Computed values

We ran HSE on ordered RbBr0.75Cl0.25 (space group Pm-3m) and found that its theoretical minimum direct band gap is 5.67 eV, its theoretical fundamental gap including spin–orbit effects is 5.51 eV and its theoretical direct gap Eg,dir with spin-orbit coupling included is 5.51 eV.

When TiO2 (rutile, P42/mnm) is measured, the mean surface energy is 2.2 J/m² (anhydrous surface). When the (001) surface of ramsdellite TiO2 (space group Pnma) is calculated with r²SCAN, the γ_surf is 0.59 J/m².

When the (110) surface of MgGa2SiAs4 (space group I-42m) (ending in MgSiAs2 over As, from the bulk band edges) is calculated with HSE, the surface EA is 3.79 eV.

We ran r²SCAN on the (0001) facet of PdGeF6 (space group R-3) (terminated by a half-occupied layer of Pd over 3 F, from the bulk band edges) and found that its surface EA is 6.34 eV.

When AgAu8Ge2 (space group C2/m) is calculated with r²SCAN, the bare plasma frequency ωpl is 4.93 eV, the rms Fermi velocity ⟨v_F²⟩^(1/2) is 7.37 ×10⁵ m/s, the ρ0 × λ is 15.9 ×10⁻¹⁶ Ω m², the smallest intraband plasma frequency is 4.49 eV, the highest plasma frequency ωp in any direction is 5.17 eV and the ρ0λ along the best axis is 14.9 ×10⁻¹⁶ Ω m².

We ran r²SCAN with HSE06 band edges on crystalline Nb3Ti on top of amorphous Al2O3 (remark: a learned potential made the glass; doubtful) and found that its p-type Schottky barrier is 4.447 eV.

When ZrMnNi4 intermetallic (space group F-43m) is calculated with r²SCAN, the ε2^inter(0.5 eV) is 59, the ε2^inter(0.75 eV) is 59, the ε2^inter(1 eV) is 58, the ε2^inter(1.25 eV) is 51, the ε2^inter(1.5 eV) is 49 and the ε2^inter(2 eV) is 21.

When Bi2MnTe4 (space group C2/m) is calculated with r²SCAN+rVV10, the average atomic basin volume of bismuth from Bader analysis is 27.6 Å³, the average atomic basin volume of manganese from Bader analysis is 14.3 Å³ and the average atomic basin volume of tellurium from Bader analysis is 39.0 Å³.

When RuRhAu2 intermetallic (space group I-4m2) is calculated with HSE12s, the lowest Γ-point phonon frequency excluding acoustic modes (imaginary reported as negative) is 127.8 cm⁻¹.

We ran r²SCAN on Ba3Pd2In3 (space group Cmcm) and found that its number of electrons in occupied 5p states per Ba atom is 5.9, its Ba 5p-band center vs. EF (occupied states) is -14.02 eV, its number of electrons in occupied 4d states per Pd atom is 9.5, its Pd 4d-band center vs. EF (occupied states) is -2.83 eV, its number of electrons in occupied 5s states per In atom is 1.5 and its In 5s-band center vs. EF (occupied states) is -5.23 eV.

We ran r²SCAN+rVV10 on CsCl-type CsBr (space group Pm-3m) and found that its Cs RMS displacement per axis at 298 K is 0.156 Å and its Br RMS displacement per axis at 298 K is 0.150 Å.

We ran GGA-PBEsol on a neutral copper-on-selenium antisite (CuSe) (next to 3 Cu and 1 Ge) in TiCu6GeSe8 (space group I-4m2) (32-atom cell) and found that its mean outward NN displacement Δr around the defect is 0.099 Å and its largest displacement of a host atom is 0.291 Å.

When rubidium potassium hafnium oxide (RbKHfO3) (space group C2/c) is calculated with r²SCAN, the cohesive energy including spin-orbit coupling is 5.39 eV per atom.

As measured, Rb2SnCl6 (Fm-3m) has an optical gap of 4.42 eV (powder, diffuse reflectance). We ran GW (G0W0@PBE) on vacancy-ordered double perovskite Rb2SnCl6 (space group Fm-3m) and found that its theoretical energy band gap is 5.01 eV.

When Sr4CuRh2O9 (space group C2) is calculated with r²SCAN+U, the nearest-neighbour bond length d(Rh–O) is 1.89 Å, the nearest-neighbour bond length d(Cu–O) is 1.95 Å and the nearest-neighbour bond length d(Sr–O) is 2.43 Å.

We ran r²SCAN+rVV10 on Y4AuAsTe2 (space group P2/m) (remark: metallic, and in good metals electrons carry most of the heat) and found that its bulk/shear modulus ratio is 2.17, its longitudinal acoustic velocity is 4.07 km s⁻¹, its transverse elastic wave velocity vt is 2.17 km s⁻¹, its mean sound velocity vm is 2.43 km s⁻¹, its ΘD is 241 K and its amorphous limit of the lattice thermal conductivity is 0.52 W/m-K.

We ran r²SCAN+rVV10 on Rb2PuCl6 (space group P63mc) and found that its electron effective mass m* is 37.00 m_0.

We ran r²SCAN on YIrGa3 intermetallic (space group P2_1/m) and found that its unscreened intraband plasma energy is 4.31 eV, its minimum principal-axis bare plasma energy ħω_p,min is 2.67 eV, its position of the lowest plasmon resonance is 14.90 eV, its plasmonic figure of merit −ε′/ε″ at 633 nm is 0.00, its total solar absorptance of an opaque surface is 41 % and its visible light transmittance of a 10 nm film is 25 %.

We ran r²SCAN+rVV10 on CsHgTe2 (space group Cccm) and found that its reflectance at 450 nm is 25 %, its reflectance at 550 nm is 30 %, its reflectance at 633 nm is 26 % and its reflectance at 650 nm is 26 %.

When molybdenum gold nitride (Mo3Au2N2) (space group P6_3/mmc) is calculated with r²SCAN, the cell volume per atom is 12.9 Å³/atom.

We ran r²SCAN+U on α-Mn2V2O7 and found that its depth of the opposite-spin VBM below the overall VBM is 2.02 eV and its width of the fully spin-polarized energy window above the CBM is 0.36 eV.

We ran r²SCAN on NaPrO2 (space group I41/amd) and found that its conduction-band effective mass parallel to the ab plane is 0.48 m_0 and its c-axis electron effective mass is 0.34 m_0.

We ran r²SCAN+rVV10 shifted to the HSE06 gap on Sn2P2O7 (space group C2/c) and found that its static refractive index n(0) is 1.95, its electronic dielectric constant is 3.79, its real part of the complex refractive index at 589 nm is 2.04, its static electronic birefringence is 0.200, its double refraction for 589 nm light is 0.293 and its Abbe number is 12.

When Hf2Nb3Ga4 (space group P21/c) is calculated with r²SCAN, the ⟨q_Bader⟩(Hf) is 1.40 e, the ⟨q_Bader⟩(Nb) is 0.66 e and the ⟨q_Bader⟩(Ga) is -1.20 e.